trigonal Ga3Mg3O14Si2Ta (space group P321); HSE06; computed energy gap: 5.41 eV
Ba3TiO5 (space group I4/mcm); r²SCAN; computed energy gap: 3.18 eV
orthorhombic Ge2Si (space group Imm2), ε_[001] = -4.5%, uniaxial; optB88-vdW; computed energy gap: 0.00 eV
trigonal Pb3SeTe2 (space group P-3m1); PBE0; computed energy gap: 1.59 eV
orthorhombic cesium mercury tin selenide Cs2HgSn3Se8 (space group P212121), based on the r²SCAN-rVV10 crystal structure; B3LYP (remark: it relaxed far from the starting structure); computed energy gap: 2.16 eV; vs measured: band gap = 1.96 eV (orthorhombic)
MoN (space group P-62m); HSE06; computed energy gap: 0.00 eV; vs measured: MoN (hexagonal, ordered, P63mc): band gap = 0 eV (a metal, no gap)
tetragonal silver indium gallium selenide Ag3InGa2Se6 (space group I-4); HSE06; computed energy gap: 1.26 eV
Ti2WIn (space group P4/mmm), +3% uniaxial strain along [110], other dimensions held; TM; computed energy gap: 0.00 eV
SrTa2O6 (space group P4/mmm), +2% biaxial strain in the (001) plane; r²SCANh; computed energy gap: 3.35 eV; vs measured: unstrained SrTa2O6 (Pnma): band gap = 4.4 eV (powder, diffuse-reflection absorption spectroscopy)
monoclinic potassium thorium tin telluride K2ThSnTe4 (space group P2/m); HSE06; computed energy gap: 1.33 eV
delafossite CuInO2 (space group R-3m), ε_[0001] = -0.5%, uniaxial; HSE06; computed energy gap: 1.71 eV
orthorhombic ordered CaMg0.5Cd0.5O2 (space group Cmmm); r²SCAN+D3(BJ)-ATM; computed energy gap: 2.63 eV
ZrTiAg intermetallic, (100) thin film, ca. 9 Å thick, outermost silver exchanged for mercury; r²SCAN; computed energy gap: 0.00 eV
trigonal potassium aluminum fluoride K2AlF6 (space group P-3m1), under an applied pressure of 15 GPa; PBEsol; computed energy gap: 0.00 eV
orthorhombic GeSe (space group Cmcm), keeping the GeTe lattice; r²SCAN+SOC; computed energy gap: 0.00 eV; vs measured: unstrained GeSe (Pnma): band gap = 1.0 eV (single crystal, optical absorption)
monoclinic barium bismuth niobium oxide Ba2BiNbO6 (space group C2/m); HSE06; computed energy gap: 3.12 eV; vs measured: Ba2BiNbO6 (double perovskite, R-3): band gap = 2.8 eV (film, 300 K, UV-vis-NIR absorption)
marcasite-type RuSb2 (space group Pnnm); TM (remark: doubtful: the gap is so narrow that the bands may be crossed or inverted); computed energy gap: 0.05 eV; vs measured: band gap = 0.3 eV (powder, 300 K, thermal activation of conductivity)
monoclinic ordered Sr0.5Ca0.5BiF5 (space group C2); DD-r²SCANH; computed energy gap: 7.93 eV
zinc-blende BeSe (space group F-43m); DD-r²SCANH; computed energy gap: 3.96 eV; vs measured: band gap = 4.0 eV
monoclinic C10H8Br4N2Pt (space group Pc); HSE06; computed energy gap: 3.03 eV
tetragonal sodium telluride Na2Te (space group P4/nmm); r²SCAN; computed energy gap: 2.29 eV
triclinic C20H24CoN14O4 (space group P-1); HSE06; computed energy gap: 4.34 eV
monoclinic Ti4CoAl3 intermetallic (space group Cm), -1% (001) biaxial strain; SOGGA11; computed energy gap: 0.00 eV
rhombohedral tin hafnium sulfide SnHfS4 (space group R3m); r²SCAN+rVV10; computed energy gap: 0.68 eV